| Formula | Symmetry | System | Theory | Result | experiment |
|---|---|---|---|---|---|
| niobium diantimonide (NbSb2) | C2/m | - | PET-OMAD-S (machine-learned potential) | lowest zone-centre optic mode frequency (negative when imaginary) 97.19 cm-1; α$_{V}$/3 (300 K) 7.810 ppm/°C; Grüneisen parameter at 300 K 1.308; isobaric heat capacity C$_{p}$ at T = 300 K 72.00 J/(mol K); S at 298.15 K 105.12 J/(mol K) | - |
| CsLuS$_{2}$ | R-3m | - | PET-OMAD-S (machine-learned potential) | lowest zone-centre optic mode frequency (negative when imaginary) 52.30 cm-1; α$_{V}$/3 (300 K) 12.59 ppm/°C; linear thermal expansion coefficient perpendicular to the c axis at 300 K 1.557 ppm/°C; c-axis coefficient of thermal expansion (CTE) at 300 K 34.66 ppm/°C; Grüneisen parameter at 300 K 1.091; isobaric heat capacity C$_{p}$ at T = 300 K 96.64 J/(mol K) | - |
| double perovskite WCoBa2O6 | - | - | harmonic phonons (r2SCAN+U, with PBE+U's Born charges) | S$_{vib}$ (298 K, r2SCAN+U) 235 J/(mol K); r2SCAN+U frequency of the lowest cell-doubling zone-boundary phonon (imaginary modes listed as negative) 74 cm-1; ratio of upper to lower edge of the lowest phonon band gap (r2SCAN+U, 1 if no gap) 1.06; r2SCAN+U wavenumber of the highest optical mode at Γ excluding the non-analytical term 812 cm-1; largest imaginary phonon frequency (r2SCAN+U, reported as negative, 0 if none) 0 cm-1; softest zone-centre optic mode frequency (r²SCAN+U, negative when imaginary) 120 cm-1 | highest zone-centre phonon 800 cm⁻¹ (powder, Raman) |
| rock-salt MgS | Fm-3m | - | DFT-PBEsol | α$_{V}$/3 (300 K) 14.94 ppm/°C; Grüneisen parameter at 300 K 1.649; isobaric heat capacity C$_{p}$ at T = 300 K 45.98 J/(mol K); S at 298.15 K 50.28 J/(mol K) | linear thermal expansion coefficient 14.6 10⁻⁶/K (cubic), heat capacity 45.6 J/(mol K) (298 K), standard entropy 50.33 J/(mol K) (298.15 K) |
| YZn$_{4}$Al$_{4}$P$_{8}$ | P3m1 | - | PBEsol, quasi-harmonic to first order, at constant pressure, with the electrons' part, if any | constant-pressure heat capacity at 300 K calculated with PBEsol 372 J/(mol K) | - |
| hexagonal close-packed strontium (Sr) | - | - | PET-OMAD-S (machine-learned potential) | S at 298.15 K 54.27 J/(mol K) | Sr (Fm-3m): standard entropy 54.4 J/(mol K) (298 K) |
| Ho$_{2}$MgZrAs$_{4}$ | P4/mmm | - | PBEsol, quasi-harmonic to first order, at constant pressure, with the electrons' part, if any | constant-pressure heat capacity at 300 K calculated with PBEsol 195.2 J/(mol K) | - |
| Ga$_{4}$PAs$_{3}$ | P-43m | - | DFT-PBEsol | lowest zone-centre optic mode frequency (negative when imaginary) 75.71 cm-1; α$_{V}$/3 (300 K) 5.949 ppm/°C; Grüneisen parameter at 300 K 0.750; isobaric heat capacity C$_{p}$ at T = 300 K 184.16 J/(mol K); S at 298.15 K 250.56 J/(mol K) | - |
| delafossite copper aluminum oxide (CuAlO2) | R-3m | at a pressure of 4 GPa | PET-OMAD-S (machine-learned potential) | lowest zone-centre optic mode frequency (negative when imaginary) 139.8 cm-1; α$_{V}$/3 (300 K) 6.016 ppm/°C; linear thermal expansion coefficient perpendicular to the c axis at 300 K 9.763 ppm/°C; c-axis coefficient of thermal expansion (CTE) at 300 K -1.478 ppm/°C; Grüneisen parameter at 300 K 1.131; isobaric heat capacity C$_{p}$ at T = 300 K 70.60 J/(mol K) | CuAlO2 (delafossite, R-3m) at ambient pressure: linear thermal expansion coefficient 11 10⁻⁶/K (along a), linear thermal expansion coefficient 4.1 10⁻⁶/K (along c), linear thermal expansion coefficient 4.1 10⁻⁶/K (along c, 298 to 1273 K) |
| NbV$_{3}$ | Fm-3m | - | DFT-PBEsol | α$_{V}$/3 (300 K) 8.309 ppm/°C; Grüneisen parameter at 300 K 1.638; isobaric heat capacity C$_{p}$ at T = 300 K 99.24 J/(mol K); S at 298.15 K 126.92 J/(mol K) | - |
| chalcopyrite silver gallium sulfide (AgGaS2) | - | - | DFT-PBEsol | lowest zone-centre optic mode frequency (negative when imaginary) 34.81 cm-1; α$_{V}$/3 (300 K) 5.510 ppm/°C; Grüneisen parameter at 300 K 0.665; isobaric heat capacity C$_{p}$ at T = 300 K 91.16 J/(mol K); S at 298.15 K 136.08 J/(mol K) | linear thermal expansion coefficient 3.33 10⁻⁶/K (chalcopyrite, 301 K, average over axes, X-ray powder diffraction), heat capacity 97.6 J/(mol K) (292 K), standard entropy 145.1 J/(mol K) (298 K, EMF) |
| ScNi$_{4}$H$_{4}$ | I4/m | - | PBEsol, quasi-harmonic to first order, at constant pressure | constant-pressure heat capacity at 300 K calculated with PBEsol 154.8 J/(mol K) | - |